With PBEsol, we obtain for CsGdCdSe3 (Cmcm) a formation enthalpy of -1.37 eV per atom.

Calculations on In<sub>2</sub>Ga<sub>3</sub>P<sub>3</sub>Sb<sub>2</sub> (R3m, No. 160) with PBEsol yield a formation enthalpy of -0.14 eV per atom.

With r2SCAN, we obtain for Ti<sub>16</sub>Si<sub>31</sub>As (C2, No. 5) a formation enthalpy of -0.53 eV per atom.

With r²SCAN+rVV10, we obtain for V<sub>4</sub>Sb<sub>5</sub> (Pmma, No. 51) a formation enthalpy of -0.19 eV per atom.

Calculations on Cu<sub>2</sub>GeSe<sub>3</sub> (copper germanium selenide) (P31m, No. 157) with HSE06 (remark: doubtful: it includes the strain energy of another functional's geometry) yield a formation enthalpy of -0.24 eV per atom. As measured, Cu2GeSe3 (Cc) has a formation enthalpy of -170 kJ/mol (at 298 K, by electromotive force measurements).

Calculations on CsTa3O8 (R-3c) with HSE06 yield a formation enthalpy of -2.81 eV per atom.

With r²SCAN+rVV10, we obtain for Th2Ga2Te (R-3m) a formation enthalpy of -0.97 eV per atom.

Calculations on Cs<sub>2</sub>Pb<sub>2</sub>I<sub>4</sub>ClBr (Amm2, No. 38) with PBEsol yield a formation enthalpy of -1.29 eV per atom.